{"compound": "a-Ge9Te84S7", "method": "r²SCAN with HSE06's shift", "remark": "a learned potential made the glass; this method failed a lab check: Tauc gap, between like materials", "calculated Tauc gap [eV]": 0.523}
{"compound": "ErOCl", "space_group": "P4/nmm", "method": "r2SCAN", "remark": "doubtful: the cell isn't fully relaxed", "net moment [μB per atom]": 1.00}
{"compound": "manganese chromate", "space_group": "Cmcm", "system": "for T = 300 K", "method": "r²SCAN+U", "lattice thermal conductivity [W/(m K)]": 6.5, "isotopically pure lattice thermal conductivity [W/(m K)]": 6.5, "lattice thermal conductivity in 100 nm grains [W/(m K)]": 4.7, "lattice thermal diffusivity [mm²/s]": 2.7, "isochoric heat capacity [MJ/(m³ K)]": 2.42, "heat capacity weighted anharmonic linewidth percent of frequency": 2.1}
{"compound": "trigonal SiO2(01-11) with a rhombohedral Bi(01-12) overlayer", "method": "r²SCAN+rVV10", "shortest distance across [Å]": 2.15, "interface dipole [eV]": -1.04}
{"compound": "ordered In1.5Ga0.5O3", "space_group": "Cmc21", "method": "r2SCAN", "mean electron mass [electron masses]": 0.20}
{"compound": "Ba3TiS5", "space_group": "I4/mcm", "method": "r²SCAN+rVV10", "mean electron mass [electron masses]": 2.20}
{"compound": "CuV2O6", "space_group": "P-1", "system": "Cu and V on each other's sites, charge: 0", "method": "r2SCAN", "energy to exchange two nearby atoms [eV]": 2.71}
{"compound": "Ag3NpI8", "space_group": "R-3m", "method": "r²SCAN+rVV10", "mean Bader basin volume (Ag) [Å³]": 20.2, "mean Bader basin volume (Np) [Å³]": 21.2, "mean Bader basin volume (I) [Å³]": 42.9}
{"compound": "Pt3Pd2Cu", "space_group": "P-3m1", "system": "at a pressure of 3 GPa", "method": "vdW-DF-C09", "density of states within about 0.2 eV of the Fermi level [states/eV per atom]": 1.510}
{"compound": "NiZnSn", "space_group": "F-43m", "system": "neutral vacancy on the Ni sublattice, Ni-rich conditions", "method": "r2SCAN", "unrelaxed formation energy [eV]": 0.82, "change of net moment [μB]": 0.0}
{"compound": "CdAl4P4Se", "space_group": "I-4", "method": "r2SCAN", "bulk modulus [GPa]": 78}
{"compound": "trivanadium heptoxide", "space_group": "Pmmn", "method": "r²SCAN+U+rVV10", "other spins edge below the valence band top [eV]": 1.67, "other spins edge above the conduction band bottom [eV]": 0.02}
{"compound": "SrBiF7", "space_group": "P21/m", "method": "r2SCAN", "rms displacement at 298 K (F, a) [Å]": 0.133, "rms displacement at 298 K (F, b) [Å]": 0.143, "rms displacement at 298 K (F, c) [Å]": 0.136}
{"compound": "ScZrPd4Ga2", "space_group": "P-6m2", "method": "r2SCAN", "interband ε2 (0.5 eV)": 76, "interband ε2 (0.75 eV)": 32, "interband ε2 (1 eV)": 22, "interband ε2 (1.25 eV)": 15, "interband ε2 (1.5 eV)": 12, "interband ε2 (2 eV)": 8.4}
{"compound": "ZnHgGe2P2As2", "space_group": "P1", "method": "PBEsol+D3(BJ)", "calculated band gap [eV]": 0.18}
{"compound": "CaZn(SO4)2", "space_group": "C2/m", "method": "r2SCAN", "electrons per atom (filled shells, Zn 3d)": 10, "band centre from the valence band top (filled shells, Zn 3d) [eV]": -3.86, "electrons per atom (filled shells, S 3p)": 1.2, "band centre from the valence band top (filled shells, S 3p) [eV]": -6.23, "electrons per atom (filled shells, O 2p)": 5.0, "band centre from the valence band top (filled shells, O 2p) [eV]": -3.02}
{"compound": "Sr2Pd4Ga3Al", "space_group": "P-4m2", "method": "r2SCAN", "bulk modulus [GPa]": 87}
{"compound": "SrAl2As2", "space_group": "R-3m", "method": "r2SCAN", "r2SCAN gap without the coupling [eV]": 0.37}
{"compound": "GaSb3O6(PO4)2", "space_group": "R-3m", "method": "r²SCAN+rVV10", "calculated band gap [eV]": 3.02}
{"compound": "AuAsTe", "space_group": "Ima2", "method": "r²SCAN+rVV10", "volume [Å³ per atom]": 25.6}
{"compound": "KLiBaCaH6", "space_group": "F-43m", "method": "an estimate of Ce³⁺'s light (PBEsol ΔSCF and a learned potential's force constants, scaled to measurement)", "remark": "in a strongly distorted host", "estimated energy of Ce³⁺'s 5d-4f emission [eV]": 1.00}
{"compound": "TiV2O6", "space_group": "Cm", "method": "r²SCAN+U with independent particles and r²SCAN+U's gap", "spread of the onset of absorption between polarisations [eV]": 0.04, "electronic permittivity by independent particles": 6.62, "absorption coefficient at 589 nm [per μm]": 3.29, "limiting solar efficiency of a film 30 nm thick [%]": 5.1}
{"compound": "C17H13BrN4O2S", "space_group": "P-1", "method": "r²SCAN+rVV10", "energy of formation [eV per atom]": -0.09}
{"compound": "NaCu2AuCl8", "space_group": "P2/m", "method": "r²SCAN+rVV10", "electron density of states mass [m_e]": 14, "effective density of conduction states at 300 K [per cm³]": 1.3e+21, "distance to the next conduction band of its spin [eV]": 0.00, "hole mass [m_e]": 11, "hole density of states mass [m_e]": 9.2, "effective density of valence states at 300 K [per cm³]": 7e+20}
{"compound": "Sc5Mg2Pt2Ag", "space_group": "P4/mbm", "method": "r2SCAN", "states at the Fermi level per eV per atom of its element (Sc 3d)": 0.76, "states at the Fermi level per eV per atom of its element (Pt 5d)": 0.068, "states at the Fermi level per eV per atom of its element (Ag 4d)": 0.041}
{"compound": "LiSmSn2", "space_group": "Cmcm", "method": "r2SCAN", "resistivity times mean free path along worst axis [×10⁻¹⁶ Ω m²]": 65.8}
{"compound": "Ba3GeO", "space_group": "Pnma", "system": "(010) surface, ending in half a plane of Ba over O, from the bulk band edges", "method": "HSE06", "surface ionization energy [eV]": 1.73}
{"compound": "Cs3FeI5", "space_group": "Pma2", "method": "r²SCAN+U+rVV10", "remark": "the magnetic order is undecided", "largest atomic moment [μB]": 3.58, "magnetisation [T]": 0.06, "lead of parallel spins over the best other order [meV per magnetic atom]": -8}
{"compound": "Na2RhH2F8", "space_group": "C2/m", "method": "r2SCAN", "electrons per atom (filled shells, Rh 4d)": 6.6, "band centre from the valence band top (filled shells, Rh 4d) [eV]": -3.18, "electrons per atom (filled shells, H 1s)": 0.3, "band centre from the valence band top (filled shells, H 1s) [eV]": -7.27, "electrons per atom (filled shells, F 2p)": 5.6, "band centre from the valence band top (filled shells, F 2p) [eV]": -3.63}
{"compound": "ZrSn2Se6", "space_group": "R-3", "system": "isolated sheet, layer count 3", "method": "HSE06+D3", "calculated band gap [eV]": 1.06}
{"compound": "InPbSb", "space_group": "P63mc", "system": "(0001)-plane biaxial strain: +1.5%", "method": "r²SCAN+rVV10", "remark": "doubtful", "density of states within about 0.2 eV of the Fermi level [states/eV per atom]": 0.363}
{"compound": "La4CBi2", "space_group": "P21/m", "method": "r²SCAN+rVV10", "field gradient Vzz (C) [×10²¹ V/m²]": 0.71, "field gradient's asymmetry (C)": 0.40}